Laboratory data

## Nd3Fe5O12 (Ia-3d, 160 atoms per cell, 293 K, diffraction)
Measured results
unit cell volume: 2016 Å³

## K3Ta3B2O12 (P-62m, Z = 1, diffraction)
Measured results
unit cell volume: 260.4 Å³

## ZrAl3 (ZrAl3 type (D0_23), I4/mmm, Z = 4)
Measured results
unit cell volume: 278 Å³

## PbO2 (rutile, P42/mnm, Z = 2, powder, neutron diffraction)
Measured results
unit cell volume: 83.06 Å³

## CuH8C5NClO2F2 (Pnma, 80 atoms per cell, 296 K, diffraction)
Measured results
unit cell volume: 865.7 Å³

## LuZn (Pm-3m, 2 atoms per cell, diffraction)
Measured results
unit cell volume: 42.55 Å³

## ZrB12 (D2_f (UB12 type), Fm-3m, 52 atoms per cell)
Measured results
unit cell volume: 403.3 Å³

## C2H8O5NCl (P21/c, Z = 4, 293 K, diffraction)
Measured results
unit cell volume: 629.8 Å³